Calculated properties

At the r2SCAN meta-GGA level, orthorhombic CsNaSnF₆ (cesium sodium tin fluoride) (Pbcn, #60) shows an atomic volume of 17 Å³ per atom. As measured, it has a volume of 17.40 Å³/atom (diffraction).

According to r²SCAN+U, the (111) surface plane of orthorhombic Ca₂VO₄ (calcium vanadium oxide) (Pbam, #55) (top layer 2 O, then CaO) has an energy of occupied surface states above the valence band maximum of 0.75 eV and a tensile surface stress τ averaged over in-plane directions of -0.1 N/m.

At the r²SCAN + SOC level, orthorhombic V-Ni-Pt compound V₂NiPt₆ (Fmmm, #69) shows an orbital moment per V atom (M ∥ c) of 0.076 μ_B, a m_orb(V) for M ∥ b of 0.054 μ_B and a m_orb(Ni) for M ∥ b of -0.012 μ_B.

According to r2SCAN meta-GGA, AgCd2AtO6 (R3) has an atomic volume of 14 Å³ per atom.

According to r2SCAN meta-GGA, LaCuSi (I41md) has a per-atom electron population of the occupied La(5d) states of 2.2, an EF-referenced center of mass of the occupied La 5d partial DOS of -2.35 eV, a per-atom electron population of the occupied La(4f) states of 0.2, an EF-referenced center of mass of the occupied La 4f partial DOS of -1.65 eV, a per-atom electron population of the occupied Cu(3d) states of 9.7 and an EF-referenced center of mass of the occupied Cu 3d partial DOS of -3.42 eV.

According to r²SCAN+rVV10 with HSE06 band edges, antisite germanium on the tellurium sublattice in monoclinic Sc₂GeTe₄ (C2/m, #12) (Wyckoff position 4i (0.37, 0, 0.02), at the chemical potential limit that most favours the defect) (remark: further charges may be stable) has a defect formation energy E^f for a mid-gap Fermi level of 1.97 eV.

According to B1WC, trigonal CaNa₂S₂ (calcium sodium sulfide) (P3̄m1, #164) has a calculated Eg of 4.0 eV.

At the r2SCAN meta-GGA level, trigonal Mg₄Zn₂Se₅Te (P3m1, #156) shows a calculated density of 3.981 g/cm3, a mean NN distance of 2.548 Å, a lattice constant a of 4.185 Å, a lattice parameter c of 20.64 Å and a mean distance d_avg of the 4 nearest atoms from the Mg site of 2.590 Å.

According to r²SCAN+U shifted to the HSE06 gap, Sr2La2MgMnO8 (Pmm2) has a RI (long-wavelength limit) of 2.06, a high-frequency dielectric constant of 4.24, an index of refraction at 589 nm of 2.11, a long-wavelength Δn of 0.067, a birefringence value (Δn) at λ = 589 nm of 0.078 and a νd of 27.

According to HSE06 hybrid DFT, monoclinic CaMnS₂O₈ (C2/m, #12) (remark: doubtful: two programs disagree under PBEsol) has a min. optical phonon freq. at Γ (imag. as negative) of 42.11 cm^-1.

At the r2SCAN meta-GGA level, orthorhombic ordered Zr₂.₅Ti₂.₅Ge₃ (Amm2, #38) (remark: metallic, and in good metals electrons carry most of the heat) shows a bulk/shear modulus ratio of 1.55, a speed of longitudinal sound waves of 6.17 km s⁻¹, a shear wave velocity of 3.63 km s⁻¹, an average sound speed v_avg of 4.03 km s⁻¹, a Debye characteristic temperature of 459 K and a lower limit of lattice thermal conductivity of 1.1 W/m·K.

At the r2SCAN meta-GGA level, tetragonal palladium difluoride shows a nearest-neighbour Pd–F distance of 2.15 Å.

At the r²SCAN with HSE06 band edges level, antisite indium on the gallium sublattice in CuAu-ordered In₀.₅Ga₀.₅P (P4̄m2, #115) (Δμ at the growth limit of lowest defect ΔHf) shows a defect formation energy E^f for a mid-gap Fermi level of -0.06 eV.

At the r2SCAN meta-GGA level, monoclinic Hf-Ti-Ni-Sn compound HfTiNi₂Sn₂ (Pm, #6) shows a per-atom electron population of the occupied Sn(5s) states of 1.4, an occupied Sn 5s band centre relative to the VBM of -7.78 eV, a per-atom electron population of the occupied Sn(5p) states of 3.2 and an occupied Sn 5p band centre relative to the VBM of -2.69 eV.

According to r²SCAN+rVV10, tetragonal Tl₂CeS₂Br₂ (I4/mmm, #139) has a nearest-neighbour Ce–S distance of 2.65 Å, a nearest-neighbour Ce–Br distance of 2.84 Å and a nearest-neighbour Tl–Br distance of 3.34 Å.

According to HSE06 hybrid DFT, monoclinic FrRbO₂ (francium rubidium oxide) (C2/c, #15) has a calculated min. direct gap of 3.02 eV, a bandgap calculated with spin–orbit coupling (SOC) of 2.99 eV and a calculated direct band gap with SOC of 2.99 eV.

At the PBEsol+DMFT at 600 K with a fixed double counting level, Fe2Pd3Al6 (P-3m1) (double counting: fixed, bands: pbesol, kelvin: 600) shows a magnetic-ion contribution to the states at the poorer edge of the DMFT gap (0 if there is no gap or a wide band sets it) of 0.00 %.

According to r2SCAN meta-GGA, hexagonal Sc-Ru-Pt-Ga compound Sc₃Ru₂PtGa₃ (P6̄2m, #189) has a Ru quadrupolar coupling constant CQ (absolute value) of 67.7 MHz, a highest pure quadrupole resonance frequency of ruthenium of 20.3 MHz, a principal component of the electric field gradient at the gallium site of 4.18 ×10²¹ V/m², a Ga quadrupolar asymmetry parameter ηQ of 0.25, a Ga quadrupolar coupling constant CQ (absolute value) of 17.3 MHz and a highest pure quadrupole resonance frequency of gallium of 8.73 MHz.

At the r²SCAN+rVV10 with HSE06 band edges level, aluminum incorporated on the titanium sublattice in monoclinic TiSnO₃ (titanium tin oxide) (P2₁/m, #11) (Δμ at the growth limit of lowest defect ΔHf) shows a defect formation energy at the valence band maximum (q = +1) of 0.55 eV, a defect formation energy at the valence band maximum (q = 0) of 1.08 eV and a defect formation energy at the valence band maximum (q = -1) of 1.68 eV.

According to r²SCAN+rVV10, rhombohedral TlYCl₆ (thallium yttrium chloride) (R3̄, #148) has a calculated direct band gap with SOC of 2.55 eV.

At the DFT-LDA level, trigonal Rb₂AgRhH₆ (rubidium silver rhodium hydride) (P3̄m1, #164) (-4.5% equibiaxial strain in (0001), other strain components zero) shows an E(ε) − E(0) of 11.49 meV per atom and an average in-plane stress (σxx + σyy)/2 (tensile > 0) of -2.943 GPa.

At the r²SCAN shifted to the HSE06 gap + SOC level, monoclinic Ba₆BiP₃ (barium bismuth phosphide) (P2₁/m, #11) shows a RI (long-wavelength limit) of 2.86, a high-frequency dielectric constant of 8.19, an index of refraction at 589 nm of 3.30, a long-wavelength Δn of 0.064, a birefringence value (Δn) at λ = 589 nm of 0.340 and a direct absorption onset at α = 1 μm⁻¹ of 0.90 eV.

According to HSE06 hybrid DFT, Ba2CrN3 (Cmce) has a calculated Eg of 1.1 eV.

According to r2SCAN meta-GGA, orthorhombic Ca-Mg-Zn compound CaMg₁₂Zn₅ (Immm, #71) has an interband imaginary permittivity ε″ at 3 eV of 5.2 and an interband imaginary permittivity ε″ at 5 eV of 1.5.

At the r2SCAN meta-GGA level, the (010) surface plane of monoclinic BaSn₂O₃ (barium tin oxide) (C2/c, #15) (top layer 2 Sn, then 2 O, from the bulk band edges) shows a surface ionization potential of 3.8 eV.

According to r2SCAN meta-GGA, NbO (Pm-3m) (remark: without LO-TO splitting) has a highest optical phonon frequency at Γ of 494 cm^-1.

At the r²SCAN with HSE06 band edges level, a Ti₃Fe gate electrode on a-HfSiO₄ (remark: a learned potential made the glass; doubtful) shows a p-type Schottky barrier of 4.967 eV.

According to r2SCAN meta-GGA, monoclinic Pr₄CuO₇ (praseodymium copper oxide) (C2/m, #12) has a b-axis hole effective mass of 0.28 m_e and a hole effective mass mh* at 5° from [100] of 7.4 m_e.

At the r2SCAN meta-GGA level, tetragonal Hf-Ni-Al-Bi compound Hf₂Ni₂AlBi (I4̄2d, #122) shows a per-atom electron population of the occupied Bi(6s) states of 1.6, an occupied Bi 6s band centre relative to the VBM of -11.80 eV, a per-atom electron population of the occupied Bi(6p) states of 3.6 and an occupied Bi 6p band centre relative to the VBM of -3.47 eV.

At the r²SCAN+rVV10 level, rhombohedral CdAlAsSe (R3m, #160) shows an electron effective mass of 0.13 m_e.

At the r2SCAN meta-GGA level, TiNbCu2Si4 (P4mm) shows a per-atom electron population of the occupied Si(3p) states of 2.9 and an EF-referenced center of mass of the occupied Si 3p partial DOS of -3.90 eV.

According to r²SCAN + SOC, VNi2Pd6 (C2/m) has a net spin magnetization of 0.06 T.